Formula & Symmetry & Case & Theory & Result & lab value \\
\hline
nickel tin antimonide (Ni$_2$SnSb) & No. 59 & - & DFT (r2SCAN) & first-neighbor distance r(Ni–Ni) 2.51 angstrom; d$_{NN}$(Ni–Sb) 2.57 angstrom; d$_{NN}$(Ni–Sn) 2.62 angstrom & - \\
K$_2$Na$_2$Sm$_4$Nb$_2$O$_{13}$ & No. 15 & - & DFT (r2SCAN) & V/N 14.9 Å^3/atom & volume = 14.97 Å³/atom (294 K, diffraction) \\
Ba2Zn3Sn & Fmmm & - & DFT (r2SCAN) & unscreened free-carrier plasma energy ħω_p 2.42 eV; smallest eigenvalue of the unscreened plasma frequency tensor 1.72 eV; energy of the lowest plasmon mode 9.73 eV; plasmonic figure of merit −ε′/ε″ at 633 nm 0.49; solar absorptance α$_s$ (opaque) 48 %; visible light transmittance of a 10 nm film 49 % & - \\
gallium aluminum chromium sulfide (GaAl$_2$CrS$_6$) & No. 15 & T/K = 300 & DFT (r2SCAN) & κ$_L$ 4.7 W/m·K; lattice thermal conductivity without isotope scattering 4.7 W/m·K; lattice thermal conductivity of a polycrystal with 100 nm grains 2.6 W/m·K; thermal diffusivity α (lattice only) 2.5 mm²/s; C$_V$ 1.88 MJ/(m³ K); heat-capacity-weighted anharmonic phonon linewidth as a percentage of frequency 2.0 & - \\
Os2As2TeSe & P-1 & - & revM11 & theoretical smallest valence-to-conduction band gap at the same k-point 6.561 eV & - \\
chalcopyrite CuInTe$_2$(110)/SiC(110) (F$\bar{4}$3m) interface & - & - & r2SCAN+rVV10 with HSE06 band edges & valence band offset of CuInTe$_2$ with respect to SiC 1.01 eV; conduction band offset of CuInTe$_2$ with respect to SiC -0.38 eV & - \\
thallium vanadium oxide (Tl$_3$VO$_4$) & No. 44 & +1.5% strain along the [100] axis, no transverse cell relaxation & MN12-SX & theoretical band gap 3.40 eV & - \\
Mg$_4$HgCd$_2$ZnSb$_{16}$ & No. 23 & - & r2SCAN+rVV10 & ΔE$_f$ -0.11 eV per atom & - \\
molybdenum nitride (MoN) & No. 194 & - & DFT (r2SCAN) & thermal pressure coefficient along the a axis at 300 K 8.2 MPa/K; temperature derivative of thermal pressure in the b direction at 300 K 8.2 MPa/K; thermal pressure slope ∂P$_{th}$/∂T along c at 300 K 6.9 MPa/K & - \\
C$_{12}$H$_{10}$Cu$_3$N$_{36}$O$_2$ & No. 2 & - & hybrid DFT (HSE06) & theoretical E$_g$ (monolayer) 3.25 eV & - \\
C$_{26}$H$_{22}$Bi$_2$Br$_6$S$_4$ ($\bar{1}$13) & No. 2 & top layer H, then H$_2$S & r2SCAN+rVV10 & offset of occupied surface levels above the VB edge 0.54 eV; energy separation of unfilled surface states below the conduction-band bottom 0.18 eV; direction-averaged surface stress (tensile positive) 0.1 N/m & - \\
cesium copper fluoride (CsCu$_2$F$_7$) & No. 15 & - & DFT (r2SCAN) & average volume of cesium atoms by Bader partitioning 33.6 Å³; average volume of copper atoms by Bader partitioning 8.4 Å³; average volume of fluorine atoms by Bader partitioning 14.8 Å³ & - \\